HoAsSe [No. 62], at a temperature of 600 K; r2SCAN; median phonon mean free path for heat conduction: 8.2 nm; median speed of heat-carrying phonons: 2.0 km s⁻¹; τ_median of heat-conducting phonons: 4.4 ps
VMoP2 [Imm2]; r2SCAN; σ_abs/V for a small spherical nanoparticle in water at λ = 400–700 nm: 13 μm²/μm³; σ_abs/V for a small spherical nanoparticle in water at λ = 700–1350 nm: 4.2 μm²/μm³
Ir-Zr-Al compound Ir2ZrAl [No. 139]; r2SCAN; bulk modulus: 227 GPa
In2Ga2TeS5 [No. 8]; HSE06+D3(BJ); calculated band gap: 1.90 eV
W2Mo2S2Te5Se [No. 8], +1.5% equibiaxial strain in (001); LDA; calculated minimum vertical band gap: 1.105 eV
Ga2Al2As3Bi [No. 42]; r2SCAN; minimum optical phonon frequency ω_min at the Γ point (imaginary modes negative): 69.18 cm^-1; direction-averaged lattice contribution to the thermal conductivity at 300 K: 18.01 W/m-K; κ_l,avg (300 K, no isotope scattering): 18.18 W/m-K
1T-HfSe2 [P-3m1], +3% uniaxial strain along [1-100]; HSE06+D3; calculated band gap: 1.16 eV; vs expt.: unstrained HfSe2 (1T octahedral layered, P-3m1): band gap 1.13 eV
CaYAlO4 [I4mm]; r2SCAN; bulk modulus: 180 GPa
Fe-Pd-Pt compound Fe3Pd12Pt [No. 123]; r2SCAN; nearest-neighbour bond length d(Fe–Pd): 2.68 Å; NN Pd–Pd separation: 2.71 Å; nearest-neighbour bond length d(Pd–Pt): 2.74 Å
NiPS [No. 31]; r2SCAN; electric field gradient V_zz at Ni: 1.58 ×10²¹ V/m²; (V_xx − V_yy)/V_zz at the Ni site: 0.63; Ni NQCC (absolute value): 6.20 MHz; highest ν_NQR(Ni): 3.30 MHz; electric field gradient V_zz at P: 6.82 ×10²¹ V/m²; (V_xx − V_yy)/V_zz at the P site: 0.32
Hf3Si (hafnium silicide) [No. 139], (100)-oriented surface, 4.1-Å-thick slab; r2SCAN; mean nearest-neighbour distance: 2.807 Å; vertical distance between the film's topmost and bottommost nuclei: 2.297 Å; separation of the closest pair of atoms: 2.716 Å
γ′-TiCo3; r2SCAN (remark: doubtful); DOS near E_F (about ±0.2 eV): 0.834 states/eV per atom; average Fermi velocity: 2.795 10⁵ m/s; near-E_F spin polarization: -92.17 %; maximum local spin moment: 1.277 μ_B